Q: What does r2SCAN give for the (001) surface of AgOF (space group P-1)?
A: The E_vac − E_VBM is 5.4 eV.

Task: estimate the r2SCAN+rVV10 result for a (001) slab of Ga3LiAs2Te2 (space group P-4m2).
Answer: E_vac − E_VBM 3.4 eV

Q: What does HSE06 give for a (0001) slab of IrSrTeO6 (space group P312) (half a plane of Sr termination above 3 O, from the bulk band edges)?
A: The E_vac − E_VBM is 3.8 eV.

Q: What does HSE06 give for a (001) slab of SnBa2Te3 (space group C2/c) (film thickness 4.5 Å)?
A: The E_vac − E_VBM is 4.2 eV.

Task: estimate the HSE06 result for a (001) slab of Ru2K4OCl10 (space group I4/mmm) (half a plane of K termination above Cl, from the bulk band edges).
Answer: E_vac − E_VBM 6.1 eV

Q: What does HSE06 give for a (101) slab of stannite SnFeCu2S4 (half a plane of Sn termination above S, from the bulk band edges)?
A: The E_vac − E_VBM is 6.0 eV.

Q: What does HSE06 give for the (110) surface of stannite Cu2ZnSiTe4 (space group I-42m) (ending in ZnSiTe2 over Cu2Te2, from the bulk band edges)?
A: The E_vac − E_VBM is 5.1 eV.

Task: estimate the r2SCAN result for the (001) surface of BaSrScO3Cl (space group P-421m).
Answer: E_vac − E_VBM 6.0 eV

Q: What does HSE06 give for a (112) slab of BiGaPt2Ti2 (space group I-42d) (Ti termination above Ti and Pt, from the bulk band edges)?
A: The E_vac − E_VBM is 4.2 eV.

Q: What does HISS give for the (100) surface of Ca2CrN3 (space group P-1) (4.7 Å film)?
A: The E_vac − E_VBM is 3.6 eV.

Task: estimate the HSE03 result for a (110) slab of SnCa3Se4 (space group P4/mmm) (film thickness 11.8 Å).
Answer: E_vac − E_VBM 4.4 eV

Q: What does r2SCAN give for a (310) slab of Fe4UP12 (space group Im-3) (P termination above 2 P and 2 P, from the bulk band edges)?
A: The E_vac − E_VBM is 4.9 eV.

Task: estimate the rev-vdW-DF2 result for an isolated sheet of PtSn2S6 (space group R-3) (thickness 1 layer).
Answer: E_vac − E_VBM 6.9 eV

Q: What does r2SCAN+rVV10 give for an isolated sheet of ZnPb2O2Cl2 (space group C2/m) (N = 2 layers)?
A: The E_vac − E_VBM is 5.9 eV.

Q: What does r2SCAN give for a (0001) slab of GeSiO4 (space group P3_121) (O termination above Si, from the bulk band edges)?
A: The E_vac − E_VBM is 9.1 eV.

Task: estimate the HSE06 result for a (111) slab of CdMg5S6 (space group C2/m) (Mg2S2 termination above MgCdS2, from the bulk band edges).
Answer: E_vac − E_VBM 5.8 eV

Task: estimate the r2SCAN+rVV10 result for a (110) slab of GaAs.
Answer: E_vac − E_VBM 5.2 eV
When it is measured, the surface ionisation energy is 5.56 eV ((110) face).

Task: estimate the HSE06 result for a (310) slab of cation-ordered rock-salt NbLi3O4 (LiO (out of NbLi3O4) termination above half a plane of Li4O4, Li2NbO3 (out of NbLi3O4) and Li2NbO3, from the bulk band edges).
Answer: E_vac − E_VBM 7.3 eV

Q: What does r2SCAN give for a (110) slab of Hg2SSe (space group I-42d) (film thickness 8.5 Å)?
A: The E_vac − E_VBM is 5.6 eV.

Task: estimate the r2SCAN result for a (001) slab of Ag3SbS4 (space group I-42m).
Answer: E_vac − E_VBM 5.6 eV

Q: What does HSE06 give for a (001) slab of V2Ba2O7 (space group P-1) (O termination above BaO3, from the bulk band edges)?
A: The E_vac − E_VBM is 7.2 eV.

Task: estimate the r2SCAN+U result for the (110) surface of CaV2O4 (space group C2221) (ending in O over 2 V, from the bulk band edges).
Answer: E_vac − E_VBM 4.1 eV

Task: estimate the r2SCAN result for a (110) slab of SnMgCu2Se4 (space group I-4) (Se termination above CuMg, from the bulk band edges).
Answer: E_vac − E_VBM 5.5 eV

Q: What does HSE06 give for a (110) slab of Al2Ag2Se3S (space group C2) (Se termination above Al, from the bulk band edges)?
A: The E_vac − E_VBM is 6.6 eV.

Q: What does HSE06 give for the (001) surface of Sr2Si5N8 (space group Pmn21) (ending in Si over Sr, from the bulk band edges)?
A: The E_vac − E_VBM is 4.0 eV.

Task: estimate the r2SCAN+rVV10 result for a (001) slab of Bi3AsTe3 (space group P2_1/m) (Te termination above BiTe, from the bulk band edges).
Answer: E_vac − E_VBM 4.8 eV

Task: estimate the r2SCAN result for a (001) slab of Zn4O3S (space group I-42m) (half a plane of Zn termination above 2 O, from the bulk band edges).
Answer: E_vac − E_VBM 5.5 eV

Task: estimate the HSE06 result for a (11-1) slab of GaInCu2Te2Se2 (space group C2) (Cu termination above Te, from the bulk band edges).
Answer: E_vac − E_VBM 5.2 eV

Q: What does HSE06 give for a (001) slab of Ti2BaO5 (space group C2) (half a plane of Ba termination above O, from the bulk band edges)?
A: The E_vac − E_VBM is 5.3 eV.

Q: What does r2SCAN give for a (110) slab of MgBaF4 (space group Cmc2_1) (F termination above Mg, from the bulk band edges)?
A: The E_vac − E_VBM is 8.5 eV.

Task: estimate the HSE06 result for the (30-1) surface of LaY3Se6 (space group P21/m) (ending in Se over 2 Se, from the bulk band edges).
Answer: E_vac − E_VBM 6.2 eV

Task: estimate the SCAN+rVV10 result for a (010) slab of SnPbCa2O6 (space group P2_1/c) (film thickness 11.6 Å).
Answer: E_vac − E_VBM 6.5 eV